Nb2V3Ni (space group R-3m) by r2SCAN -> (ρλ)_max (worst transport axis) 11.2 ×10⁻¹⁶ Ω m²
BaIrZn2Ga (space group P4/mmm) by r2SCAN -> second-order elastic constant C11 208 GPa, second-order elastic constant C12 11.5 GPa, second-order elastic constant C13 10.6 GPa, second-order elastic constant C33 254 GPa, second-order elastic constant C44 14.1 GPa, second-order elastic constant C66 17.4 GPa
La6YSe8 (space group Fm-3m) by r2SCAN -> ΔH_f -2.3 eV per atom
V5Al (space group Cmmm) by HSE06 -> min. optical phonon freq. at Γ (imag. as negative) 159.9 cm^-1
Ir2VGa (space group I4/mmm) by r2SCAN -> μ_0M 0.10 T, spin polarisation P(E_F) 33 %
Mg2ZnAl (space group Pmmm) by r2SCAN -> σ_abs/V for a small spherical nanoparticle in water at λ = 400–700 nm 5.7 μm²/μm³, σ_abs/V for a small spherical nanoparticle in water at λ = 700–1350 nm 2.2 μm²/μm³
Cd2Zn2Se3Te (space group Pm) by r2SCAN -> cell length a 6.984 Å, b-axis lattice constant 4.242 Å, unit-cell parameter c 7.338 Å
Ba3LaFe2O9 (space group P-3m1) by r²SCAN+U -> plasma frequency ω_p 2.22 eV, rms band velocity at the Fermi level 4.14 ×10⁵ m/s, λ × ρ_0 42.0 ×10⁻¹⁶ Ω m², ω_p,min 2.21 eV, largest intraband plasma frequency 2.25 eV, resistivity × MFP along the best axis 40.1 ×10⁻¹⁶ Ω m²
ordered Cs0.5K0.5HgSb (space group P-3m1) by r²SCAN+rVV10 -> K quadrupolar coupling magnitude 0.060 MHz, highest pure quadrupole resonance frequency of potassium 0.030 MHz, electric field gradient V_zz at Sb -33.9 ×10²¹ V/m², asymmetry parameter η of the Sb EFG tensor 0.00, Sb quadrupolar coupling magnitude 445 MHz, highest pure quadrupole resonance frequency of antimony 133 MHz
Ti3Zn2Ga (space group P4/mmm) by r2SCAN -> largest sphere-integrated spin magnetic moment 0.73 Bohr magnetons
K3Pa2PuTe6 (space group C2/m) by r²SCAN+rVV10 -> closest Pa–Te contact distance 3.13 Å, closest Pu–Te contact distance 3.18 Å, closest K–Te contact distance 3.45 Å
La2PtAl3 (space group R-3m) by HSEsol -> electronic density of states near the Fermi level (within about 0.2 eV) 0.428 states/eV per atom
Pd5Bi4 (space group I4/m) by r2SCAN -> mean atomic volume 23 Å³ per atom
GeSbTe3 (space group R3m) by r²SCAN+rVV10 -> shear modulus G 10.8 GPa, modulus of elasticity 29.1 GPa, negative ratio of transverse to axial strain 0.35, D_calc 6.37 g/cm3, hydrostatic bulk modulus 30.5 GPa
Mg2TeSe (space group Cm), at 300 K by r²SCAN+rVV10 -> size of cubic forces relative to harmonic forces in per cent for classical thermal motion 22, percentage contribution of four-phonon processes to the scattering of heat-carrying phonons 15, off-diagonal contribution to lattice thermal conductivity in percent 1
Al0.5Sc0.5B2 (space group P6/mmm), random alloy by r2SCAN -> ΔH_f -0.5 eV per atom
Heusler Rh2MnSn(111) by r2SCAN -> surface energy 1.8 J/m2
CsK2Sc(PO4)2 (space group P-3m1) by r2SCAN -> ΔH_f -2.8 eV per atom
Tl3Cu2F7 (space group I4/mmm) by r²SCAN+U -> net spin moment 0.0 μB/atom
ordered NiSn0.5Ge0.5 (space group Pbcm) by r2SCAN -> second-order elastic constant C11 123 GPa, second-order elastic constant C12 134 GPa, second-order elastic constant C13 106 GPa, second-order elastic constant C22 207 GPa, second-order elastic constant C23 106 GPa, second-order elastic constant C33 225 GPa
ordered Cd0.6Zn0.4Te (space group I-4m2) by PET-OMAD-S (machine-learned potential) (remark: without LO-TO splitting) -> highest Γ-point phonon frequency 187 cm^-1
Ta3Si (space group I-4) by r2SCAN -> DOS at the Fermi level (SOC included) 0.52 per eV per atom, cohesive energy including spin-orbit coupling 7.27 eV per atom
ordered Mg0.2Hg0.4Zn0.4Te(11-20) (space group R3m), d_slab = 6.7 Å by MS0 -> E_vac − E_CBM 3.8 eV
ordered LiSr0.5Ca0.5GaN2 (space group P2_1/c) by an estimate of Ce³⁺'s light (r²SCAN+U ΔSCF and a learned potential's force constants) -> predicted Stokes shift ΔS of the Ce³⁺ activator 0.23 eV, estimated PL linewidth of each Ce(III) doublet component at T = 300 K 203 meV